DFT results

At the LDA level, the indium gallium nitride In2GaN3 (space group P-3m1) (same cell size and shape as Sc2GaN3) (remark: doubtful) shows a hole mass (harmonic mean over directions) of 0.589 m_e.

According to r2SCAN, LiBi2 intermetallic (space group P4/mmm) has a width of the clear window above the lowest plasmon of 0.38 eV, a width of the hyperbolic range of photon energy of 0.00 eV, a chroma C* of 1, a lightness L* of 98, a redness a* of 0.00 and a yellowness b* of 1.

According to PBE, GaBP2 (space group R3m) has a mean electron mass of 0.33 electron masses.

At the LAK level, a neutral Co antisite on the Mn site in TiCo2Mn intermetallic (space group Fm-3m) (supercell size: 32 atoms) (remark: doubtful) shows a density of states within about 0.4 eV of the Fermi level of 0.344 states/eV per atom, a spin polarisation near the Fermi level of 65.55 %, a net spin moment of the cell of 37.89 μB and a largest spin moment on one atom of 3.287 μB.

At the r2SCAN+D4 level, SbOCl3 (space group P-1) shows a density of 3.37 g/cm³ and an energy above competing phases of 31 meV/atom.

Experimentally, LiCrO2 (R-3m) has a bulk modulus of 161 GPa. According to r2SCAN, LiCrO2 (space group I41/amd) has a bulk modulus of 161 GPa.

At the r2SCAN level, the potassium barium antimonide K2Ba5Sb4 (space group P-42m) shows a density of 3.73 g/cm³ and a cohesive energy of 3.03 eV/atom.

In experiments on Mg3Sb2 (P-3m1) at ambient pressure, the volume is 26.18 Å³/atom (diffraction). According to PBEsol, alpha-Mg3Sb2 (under 2 GPa) has a volume of 24.8 Å³ per atom.